First-principles data

Compound; Symmetry; Case; experimental value; Method; Result
AlB2-type MnB2; -; +2.25% shear deformation between [0001] and [11-20]; unstrained MnB2 (P6/mmm): ordered moment 2.6 μB (powder, for Mn, neutron diffraction); r2SCAN+rVV10; "DOS near E_F (about ±0.4 eV) 0.144 states/eV per atom; max. atomic spin moment m_s 3.032 μB"
Ag; Fm-3m; -; -; WC; DOS near E_F (about ±0.4 eV) 0.264 states/eV per atom